First-principles data

* Ta2O5 [Cmmm], +2% biaxial strain in the (001) plane, other dimensions held: HSE computed E_gap 3.57 eV [observed: unstrained Ta2O5 (phase not stated): band gap = 4.0 eV]
* triclinic SnCrIn2Br6 [P-1, triclinic]: r2SCAN+U+rVV10 computed E_gap 1.57 eV
* orthorhombic Cu6Au5Ni(010) [Cmmm, orthorhombic], film thickness 17.5 Å: r2SCAN+rVV10 computed E_gap 0.00 eV
* rhombohedral antimony telluride [R-3m, rhombohedral]: HSEsol computed E_gap 0.38 eV [observed: band gap = 0.3 eV (rhombohedral)]
* orthorhombic Ru3Tm2Ge5 [Ibam, orthorhombic]: r²SCAN (remark: 4f levels left out) computed E_gap 0.00 eV
* 1T-hafnium disulfide [P-3m1, trigonal], [1-100] axis strained uniaxially by +3.6%: r2SCAN+rVV10 computed E_gap 1.33 eV [observed: unstrained HfS2 (1T, CdI2-type, P-3m1): band gap = 1.99 eV (300 K, optical absorption)]
* triclinic C7H9NO2Se [P1, triclinic]: HSE06+D3 computed E_gap 5.22 eV
* rhombohedral InYNa2Br6 [R3, rhombohedral]: HSE computed E_gap 4.06 eV
* In3P2Sb [I4/mmm]: r2SCAN-L computed E_gap 0.00 eV
* Li2SrPaBr8 [P-1]: HSE computed E_gap 3.26 eV
* trigonal PuZnAcO6 [P312, trigonal]: HSE computed E_gap 2.79 eV
* orthorhombic Al5PAs4 [Imm2, orthorhombic]: SCAN computed E_gap 1.72 eV
* monoclinic NpPdCd2O6 [C2/m, monoclinic]: HSE computed E_gap 2.37 eV
* monoclinic Cu4Si2TeSe5 [Cm, monoclinic]: HSE computed E_gap 0.84 eV
* trigonal TcFr2F6 [P-3m1, trigonal]: HSE computed E_gap 4.48 eV
* triclinic C16H14N2O10 [P-1, triclinic]: HSE computed E_gap 3.31 eV